At the mBEEF level, rutile MoO2 (P42/mnm) shows a DOS within ~0.2 eV of E_F of 0.201 states/eV per atom, a spin polarisation of the electronic states near the Fermi level of 100 % and a largest atomic spin magnetic moment of 1.902 Bohr magnetons.

According to WC, FePt2Ni (P4/mmm) has a DOS within ~0.2 eV of E_F of 0.884 states/eV per atom, a ⟨v_F⟩ of 3.119 10⁵ m/s, a spin polarisation of the electronic states near the Fermi level of -56.32 % and a largest atomic spin magnetic moment of 3.156 Bohr magnetons.

At the vdW-DF2 level, Ti₃Ru₂ (#123) shows a DOS within ~0.2 eV of E_F of 0.621 states/eV per atom.

At the PBEsol level, TaPt₂Al (#123) shows a DOS within ~0.2 eV of E_F of 0.645 states/eV per atom, a ⟨v_F⟩ of 4.552 10⁵ m/s, a G_VRH of 70.40 GPa, an E_VRH of 191.9 GPa, an elastic stiffness c11 of 293.2 GPa and an elastic stiffness c12 of 182.6 GPa.

At the HSE03+SOC level, TiTaCr₄ (#216) ((110)-plane biaxial strain: +2%) shows a DOS within ~0.2 eV of E_F of 0.458 states/eV per atom, a total energy per atom referenced to zero strain of 11.07 meV atom⁻¹ and a ⟨σ_∥⟩ (tension positive) of 6.599 GPa.

Experiment gives SrMnGe (P4/nmm) an ordered moment of 3.29 μB (powder, for Mn, neutron diffraction). According to PBEsol+SOC, SrMnGe (P4/nmm) has a DOS within ~0.2 eV of E_F of 0.663 states/eV per atom, a largest atomic spin magnetic moment of 2.298 Bohr magnetons and a largest orbital moment magnitude on any atom of 0.026 Bohr magnetons.

According to HSE06, CrRh (#51) (pressurized to 2 GPa) has a DOS within ~0.2 eV of E_F of 0.821 states/eV per atom and a ⟨v_F⟩ of 4.399 10⁵ m/s.

According to r2SCAN, Fe2GaSi (P4/mmm) has a DOS within ~0.2 eV of E_F of 0.771 states/eV per atom, a ⟨v_F⟩ of 2.850 10⁵ m/s, a spin polarisation of the electronic states near the Fermi level of -30.02 % and a largest atomic spin magnetic moment of 0.114 Bohr magnetons.